Compound; Symmetry; Case; Theory; Remark; Result; lab value
CaCu6Si2; P4/mmm; -; DFT (r2SCAN); -; "distance between the nearest copper and silicon atoms 2.36 Å; minimum Cu–Cu interatomic distance 2.49 Å; distance between the nearest calcium and silicon atoms 3.12 Å"; -
Ta2Nb4C5; C2/m; -; DFT (r2SCAN); -; volume per atom 12.2 Å³ per atom; -
zinc-blende InP; F-43m; Be on In's site next to C on P's site; DFT (r2SCAN); -; lowest energy found relative to the nearest-neighbour configuration for defects 4.9 Å apart in charge state -2 -0.35 eV; -
zirconium(IV) sulfide (ZrS2); P63mc; substitutional chlorine impurity at the sulfur site (ClS), on the 2a site, fractional coordinates 0, 0, 0.12; r2SCAN+rVV10 with HSE06 band edges; -; "(+/0) thermodynamic transition level above the valence band edge 1.73 eV; (+/0) thermodynamic transition level below the conduction band edge 0.05 eV"; -
Al7P2Sb5; R3m; -; DFT-PBEsol; -; "frequency of the lowest Γ-point optical mode (negative values denote imaginary frequencies) 31.73 cm⁻¹; lattice thermal conductivity (κxx + κyy + κzz)/3 at 300 K 18.95 W/(m K); phonon thermal conductivity perpendicular to the c-axis at 300 K 20.79 W/(m K); mean phonon thermal conductivity κph at 300 K, excluding phonon-isotope scattering 19.19 W/(m K)"; -
A-type lanthanum(III) oxide; -; interstitial arsenic (As_i), in the growth environment that most promotes this defect; r2SCAN with HSE06 band edges; further charges may be stable; "E_f(q = +5, EF = E_VBM) -6.33 eV; E_f(q = +4, EF = E_VBM) -4.76 eV; E_f(q = +3, EF = E_VBM) -4.13 eV; E_f(q = +2, EF = E_VBM) -0.85 eV; E_f(q = +1, EF = E_VBM) 1.75 eV; E_f(q = 0, EF = E_VBM) 5.18 eV"; -
Y2MoO3(SeO3)3; P-1; substitutional nitrogen impurity at the oxygen site (NO), 2i site at (0.08, 0.6, 0.38), under the growth conditions most favorable for the defect; r2SCAN with HSE06 band edges; -; defect formation energy at mid-gap 4.12 eV; -
Fe2Ni7; P-31m; neutral iron-site vacancy (VFe), supercell size: 27 atoms, chemical potential limit: Ni-rich; DFT-PBEsol; -; formation energy E_f 1.52 eV; -
HfNi5B2; Immm; -; DFT (r2SCAN); -; "rigidity modulus 117 GPa; Young's modulus (Y) 303 GPa; Poisson coefficient 0.29; crystal density 9.93 g/cc; B 244 GPa; AU 0.74"; -
ZnBeSe2; P-4m2; (112) surface, ending in Se over ZnBe; DFT (r2SCAN); -; surface energy γ 0.45 J/m2; -
bismuth trisulfide (Bi2S3); R-3c; -; r2SCAN+rVV10; -; "rigidity modulus 10.9 GPa; Young's modulus (Y) 30.7 GPa; Poisson coefficient 0.41; crystal density 6.24 g/cc; B 57.9 GPa; AU 1.4"; Bi2S3 (Pnma): Young's modulus 41.5 GPa, density 7 g/cm³, bulk modulus 36.6 GPa
iridium(IV) sulfide (IrS2); Pnma; temp. 600 K; DFT (r2SCAN); -; "frequency at 50% cumulative lattice thermal conductivity for 100 nm grains 95 cm⁻¹; frequency at 90% cumulative lattice thermal conductivity for 100 nm grains 157 cm⁻¹"; -
Co2AuGe4; R-3m; -; DFT (r2SCAN); -; density of states at the Fermi energy 0.42 per eV per atom; -
CeScSi-type GdTiGe; -; -; DFT (r2SCAN); -; "Gd phonon band center 104 cm⁻¹; Ti phonon band center 194 cm⁻¹; Ge phonon band center 161 cm⁻¹"; -
Ga2SbTe4; I4/m; -; DFT (LDA); doubtful: it includes the strain energy of another functional's geometry; ΔEf -0.09 eV atom⁻¹; -
Cr2Cu5Ga3; P21/m; -; DFT (r2SCAN); -; "crystal density 8.19 g/cc; energy above the lowest-energy combination of other phases 30 meV per atom"; -